Values from experiment

According to lab measurements, C9H5O5Re (P-1, Z = 2, 183 K, diffraction) has a cell volume V of 489.8 Å³.
According to lab measurements, FeSi2 (γ, cubic CaF2 type, Fm-3m, 12 atoms per cell, metastable phase) has a cell volume V of 160.1 Å³.
According to lab measurements, BaHBr (PbFCl type, P4/nmm, 6 atoms per cell) has a cell volume V of 154.7 Å³.
In the laboratory, BiH18C3S3O18F9 (P63/m, 104 atoms per cell, 293 K, diffraction) shows a cell volume V of 1228 Å³.
In the laboratory, K2Ca2(SO4)3 (calcium langbeinite, cubic, P213, Z = 4, high-temperature phase, above 184 C) shows a cell volume V of 1134 Å³.
In the laboratory, GaF3 (VF3 type, R-3c, hexagonal axes, 24 atoms per cell) shows a cell volume V of 280.8 Å³.
In the laboratory, ZrN (NaCl type, Fm-3m, Z = 4) shows a cell volume V of 96.07 Å³.
According to lab measurements, BaCu2Si2O7 (Pnma, Z = 4, diffraction) has a cell volume V of 625.7 Å³.
According to lab measurements, TbAsO4 (zircon, I41/amd, Z = 4) has a cell volume V of 320.5 Å³.
According to lab measurements, AgSbO3 (Fd-3m, Z = 16, powder X-ray diffraction) has a cell volume V of 1083 Å³.
According to lab measurements, PH4I (tetragonal, P4/nmm, 12 atoms per cell) has a cell volume V of 185.7 Å³.
According to lab measurements, YbGa8Cu4 (I4/mmm, Z = 6, 50 K, diffraction) has a cell volume V of 1135 Å³.
According to lab measurements, CaNiGeH (P4/nmm, Z = 2, powder diffraction) has a cell volume V of 124.1 Å³.
In the laboratory, Sr3MgIrO6 (K4CdCl6 type, R-3c, hexagonal axes, 66 atoms per cell, powder, X-ray Rietveld refinement) shows a cell volume V of 898.4 Å³.
According to lab measurements, Al4C3 (D7_1 type, R-3m, hexagonal axes, Z = 3) has a cell volume V of 239.9 Å³.
In the laboratory, C6H15P2ON3 (P-3, 54 atoms per cell, 173 K, diffraction) shows a cell volume V of 501.3 Å³.
According to lab measurements, Pb3CO5 (Pnma, 72 atoms per cell, diffraction) has a cell volume V of 1160 Å³.
In the laboratory, TcCl3 (R-3m, hexagonal axes, 72 atoms per cell, 140 K, diffraction) shows a cell volume V of 1779 Å³.
In the laboratory, CdC6O4N8H6 (C2/c, Z = 4, 296 K, diffraction) shows a cell volume V of 1092 Å³.
In the laboratory, BaFe12O19 (P63/mmc, Z = 2) shows a cell volume V of 697.6 Å³.
In the laboratory, H18PdC6N2Cl2 (C2/m, Z = 2, diffraction) shows a cell volume V of 567.6 Å³.
According to lab measurements, CsRb2PdF5 (tetragonal, P4/mbm, 18 atoms per cell, single crystal) has a cell volume V of 370.8 Å³.
In the laboratory, RbNa2Mn3P4ClO14 (C2/c, Z = 4, 293 K, diffraction) shows a cell volume V of 1337 Å³.
In the laboratory, KTa5O13 (Pbcm, 76 atoms per cell, diffraction) shows a cell volume V of 1017 Å³.
In the laboratory, La3Se4 (I-43d, 28 atoms per cell, diffraction) shows a cell volume V of 743.7 Å³.
According to lab measurements, Li2B4O7 (diomignite, I41cd, Z = 8, natural mineral) has a cell volume V of 921.8 Å³.
In the laboratory, Sr5Bi3 (Mn5Si3 type, P63/mcm, Z = 2) shows a cell volume V of 616 Å³.
In the laboratory, KAs4O6Cl (P6/mmm, 12 atoms per cell, X-ray diffraction) shows a cell volume V of 212.1 Å³.
According to lab measurements, LaAs (Fm-3m, 8 atoms per cell, diffraction) has a cell volume V of 229.8 Å³.
In the laboratory, BeH2O2 (P212121, 20 atoms per cell, diffraction) shows a cell volume V of 147.6 Å³.
In the laboratory, Sc2TiO5 (alloy, Cmcm, Z = 4, X-ray diffraction) shows a cell volume V of 401.3 Å³.
According to lab measurements, As (Cmce, 8 atoms per cell, diffraction) has a cell volume V of 177 Å³.